First-principles data

ordered Mg0.25Cd0.25Hg0.5Se (I-42m, #121)
functional: PBE0
volume: 28 Å³ per atom

Bi2 Mn1 Ni1 O6 (C2/c, #15)
functional: r2SCAN+U
largest atomic moment: 2.73 μB
magnetisation: 0.50 T
lead of parallel spins over the best other order: 13 meV per magnetic atom
expt.: Bi2 Mn1 Ni1 O6 (monoclinic rock-salt ordered double perovskite, C2): saturation moment per atom 0.41 μB (ceramic, 5 K, SQUID magnetometry)